DFT results

## MoMnN2 (Pbcm)
r²SCAN results
bulk over shear modulus: 1.99
longitudinal sound speed: 7.54 km/s
transverse sound speed: 4.14 km/s
mean sound speed: 4.61 km/s
Debye temperature: 636 K
minimum lattice thermal conductivity: 1.9 W/(m K)

## Mo4B (P42/mnm)
r²SCAN results
density: 9.61 g/cm³
energy above competing phases: 63 meV/atom
cohesive energy: 5.89 eV/atom
states at Fermi level: 0.70 per eV per atom

## MoCeO4Cl (Pc)
PBE0 results
formation energy: -2.6 eV/atom

## ZnCu2O4 (I41/a), same cell size and shape as Ag2ZnO4
rev-vdW-DF2 results
calculated smallest direct gap: 0.391 eV

## RhAg6F12 (R-3)
r²SCAN results
volume: 15 Å³/atom

## SrPtGe3 (I4mm)
r²SCAN results
rms displacement along one axis at 0 K (Sr): 0.044 Å
rms displacement along one axis at 0 K (Pt): 0.032 Å
rms displacement along one axis at 0 K (Ge): 0.043 Å

## BaGe4O9 (P321), O vacancy, site 6g at 0.25 0.51 0.33, in the growth that favours it most
r2SCAN with HSE06 band edges results
remark: further charges may be stable; The perfect crystal gains by a distortion that a defect or a carrier set off in another calculation, so it is probably unstable at 0 K, and these numbers are for the undistorted form
formation energy with Fermi level at valence band top (charge +2): -4.67 eV
formation energy with Fermi level at valence band top (charge +1): -1.66 eV
formation energy with Fermi level at valence band top (charge 0): 0.80 eV

## ordered Ga0.5Al0.5Te (P-6m2), holes
r2SCAN + SOC results
remark: The undoped crystal's own electrons and holes change the coefficient by 10 μV/K or more up to 10¹⁸ per cm³ at 900 K, and the second set's often at heavier doping and lower temperature too. Those values hang on the gap, and on giving electrons and holes the same relaxation time. r2SCAN usually makes a gap too narrow. HSE06 gives these bands a gap of 1.10 eV
Seebeck coefficient at 600 K (doping 1e+18 per cm³): 479 μV/K
Seebeck coefficient at 600 K (doping 1e+19 per cm³): 286 μV/K
Seebeck coefficient at 600 K (doping 1e+20 per cm³): 115 μV/K

## Lu2O2(CO3) (Fmm2)
r²SCAN results
energy above hull: 30 meV/atom
cohesive energy: 6.78 eV/atom
density: 7.94 g/cm³

## ZnNiY2 (P4/mmm), (110) face, 12.1 Å thick film
r²SCAN results
density of states within about 0.2 eV of the Fermi level: 0.677 states/eV per atom

## CrTaTi (Amm2)
r²SCAN results
net spin moment (with spin-orbit coupling): 0.63 μB per formula unit

## AgKS2 (C2/c)
HSE06 results
calculated band gap: 2.2 eV

## LaPO4 (P21/c), at 600 K
r²SCAN results
lattice thermal conductivity (a): 2.4 W/(m K)
lattice thermal conductivity (b): 1.8 W/(m K)
lattice thermal conductivity (c): 2.1 W/(m K)

## C14 TiZn2 (P63/mmc)
HSE06 results
density of states within about 0.4 eV of the Fermi level: 0.339 states/eV per atom
spin polarisation near the Fermi level: -5.59 %
largest spin moment on one atom: 1.325 μB

## Al8ZnPd2 (C2/m)
r²SCAN results
elastic constant (C44): 70.9 GPa
elastic constant (C55): 54.7 GPa
elastic constant (C66): 60.4 GPa
elastic constant (C15): 1.1 GPa
elastic constant (C25): -8.2 GPa
elastic constant (C35): 9.4 GPa

## Rb3(SeO4)F (P-43m)
r2SCAN + SOC results
valence split off energy: 0.003 eV
valence spin splitting: 0.00 meV
conduction spin splitting: 0.00 meV

## RhTeBr (P3m1)
r2SCAN+rVV10 results
hole mass (in the ab plane): 1.6 m_e
hole mass (along c): 1.3 m_e

## Hf2Gd2O5S2 (I4/mmm)
r2SCAN shifted to the HSE06 gap results
onset of direct absorption at 1 per μm: 3.81 eV
calculated onset above band gap: 0.37 eV
onset of direct absorption at 10 per μm: 4.21 eV
direct absorption at 589 nm: 0.00 per μm
efficiency of an ideal solar cell 0.5 μm thick by direct absorption: 0.2 %

## Al2MnY (Cmcm)
r²SCAN results
log moment slope with log volume: 0.66
hydrostatic bulk modulus: 78.4 GPa

## 1T-HfS2 (P-3m1), +1.5% shear strain between [1-100] and [11-20]
LDA results
calculated band gap: 0.9 eV
experiment: unstrained HfS2 (P-3m1): band gap = 1.96 eV

## InZn8Ca3 (R3m)
r²SCAN results
interband ε2 (3 eV): 5.7
interband ε2 (5 eV): 3.9

## Ti on AlAs(001)
r2SCAN with HSE06 band edges results
remark: this method failed a lab check: a barrier's change between two contacts on one III–V crystal; this method failed a lab check: a barrier's change between two nitrides or other such compounds on Si or Ge
electron barrier: 0.76 eV
hole barrier: 1.23 eV

## film of tetragonal Zr3Te(110) on tetragonal Pt3Ge(112)
r2SCAN+rVV10 results
work of separation: 5.54 J/m²
shortest distance across: 2.64 Å
contact potential: -1.50 eV

## Ag3VO4 (P-43n)
r2SCAN shifted to the HSE06 gap results
direct absorption at 589 nm: 0.00 per μm
efficiency of an ideal solar cell 0.5 μm thick by direct absorption: 10.8 %

## FeMg3Si2O8 (Pmc21)
r2SCAN+U and HSE06 results
electronic permittivity: 2.86
ionic permittivity: 4.48
refractive index: 1.69
birefringence: 0.019
reflectance below the gap: 0.066
electronic polarisability: 13.4 Å³ per formula unit

## rutile MnF2
revTPSS results
elastic constant C33: 155 GPa
elastic constant C44: 24.7 GPa
elastic constant C66: 65.2 GPa
experiment: C33 = 165.3 GPa (295 K, average of earlier room-temperature measurements), C44 = 30.9 GPa (295 K, average of earlier room-temperature measurements), C66 = 67.7 GPa (rutile, single crystal, ultrasonic light diffraction)

## AuAc4S7 (C2/m)
r2SCAN+rVV10 results
plasma frequency: 2.15 eV
rms Fermi velocity: 11.8 ×10⁵ m/s
resistivity times mean free path: 125 ×10⁻¹⁶ Ω m²
lowest plasma frequency: 0.03 eV
highest plasma frequency: 3.73 eV
resistivity times mean free path along best axis: 41.7 ×10⁻¹⁶ Ω m²

## ZnCu2Br4 (P-42m), at a pressure of 1.5 GPa
r²SCAN results
volume: 24 Å³/atom

## BePbF4 (Pnma)
r2SCAN+rVV10 results
formation energy: -3.0 eV/atom

## NbMoRh6 (P4/mmm)
r²SCAN results
states at the Fermi level: 0.59 per eV per atom

## Pd8MnTe2 (C2/m)
r²SCAN results
electrons per atom (filled shells, Te 5p): 3.9
band centre from the Fermi level (filled shells, Te 5p): -4.79 eV

## Ti2Ni9In (P4/mmm)
r²SCAN results
shear modulus: 93.2 GPa
Young's modulus: 242 GPa
Poisson ratio: 0.30
density: 8.68 g/cm³
hydrostatic bulk modulus: 199 GPa
universal anisotropy index: 0.79